First-principles data

Al3 Fe1 Pd2 (P4/mmm) / MS0 (remark: doubtful: it relaxed to a cell whose proportions differ from the given one's by over 8%) / calculated band-gap energy: 0.00 eV
KHgSbTe3 (Cmc21) / r2SCAN+rVV10 / V_zz(K): -0.073 ×10²¹ V/m² / magnitude of C_Q(K): 0.106 MHz / position of the highest-frequency peak in the potassium NQR spectrum: 0.053 MHz / V_zz(Sb): -1.35 ×10²¹ V/m²
HfZr2Pt4Sb4 (I-42m) / DFT-r2SCAN / lattice vibrational free energy at 50 K: 26 meV/atom / lattice vibrational free energy at 100 K: 21 meV/atom / lattice vibrational free energy at 200 K: -1 meV/atom / lattice vibrational free energy at 298 K: -34 meV/atom / lattice vibrational free energy at 600 K: -180 meV/atom / lattice vibrational free energy at 1000 K: -433 meV/atom
KBiSe2 (R-3m) / GW (G0W0 from r2SCAN) / calculated smallest valence-to-conduction band separation at the same k-point: 2.33 eV / QP weight at the VBM: 0.76 / Z factor at the conduction band edge: 0.79 / calculated band gap with SOC: 1.42 eV / calculated minimum vertical band gap in the presence of SOC: 1.74 eV; vs lab value: optical gap 1.09 eV (at room temperature, by diffuse reflectance, on a powder); KBiSe2 (alloy, Fm-3m): band gap 0.84 eV (diffuse reflectance)
Ge2 Rh1 Sr2 (C2/m) / DFT-r2SCAN / V_zz(Rh): -4.35 ×10²¹ V/m² / asymmetry parameter η of the Rh EFG tensor: 0.58
C8H17N5O2 (P-1) / r2SCAN+rVV10 / electron m* at 5° relative to [01−1]: 3.8 m₀ / electron m* at 26° relative to [111]: 17 m₀ / electron m* at 22° relative to [1−1−1]: 23 m₀
TaO2(100) [P4_2/mnm]/BN(0001) [P6_3/mmc] contact / r2SCAN+rVV10 with HSE06 band edges (remark: this method failed a lab check: a barrier's change between two metals on one substrate) / E_c − E_F at the interface: 3.38 eV / E_F − E_v at the interface: 2.14 eV
Ag4 Ba3 Bi4 (Immm) / r2SCAN+rVV10 / Drude plasma energy ħΩ_p: 2.07 eV / √⟨v_F²⟩: 5.61 ×10⁵ m/s / product of electrical resistivity ρ and carrier mean free path λ: 67.8 ×10⁻¹⁶ Ω m² / minimum plasma frequency: 0.66 eV / Drude plasma energy (maximum over directions): 2.66 eV / resistivity scaling figure of merit ρλ for the best axis: 44.3 ×10⁻¹⁶ Ω m²
Bi1 O4 Te1 (C2) / DFT-r2SCAN / maximum thickness-shear electromechanical coupling coefficient k²: 36.5 % / maximum clamped-film piezoelectric constant e_31,f: 3.73 C m⁻² / energy harvesting figure of merit in the optimum orientation: 22.5 GPa
Al3 Ga1 La2 Zn4 (P-4m2) / DFT-r2SCAN / unscreened Drude plasma energy: 4.81 eV / lowest principal unscreened plasma frequency: 4.10 eV / energy of the lowest-lying plasmon: 13.26 eV / localised surface plasmon Q factor (−ε_1/ε_2) for 633 nm light: 0.01 / solar-weighted absorptance of an optically thick sample: 40 % / luminous transmittance of a 10 nm thick film: 18 %
Au1 Cu1 La1 Mg1 (F-43m) / DFT-r2SCAN / volume: 21.8 Å^3/atom
NaPbBi (Cmc21) / r2SCAN+rVV10 / unscreened Drude plasma energy: 3.02 eV / lowest principal unscreened plasma frequency: 2.01 eV / energy of the lowest-lying plasmon: 11.70 eV / solar-weighted absorptance of an optically thick sample: 46 % / luminous transmittance of a 10 nm thick film: 16 % / hyperbolic window width: 0.10 eV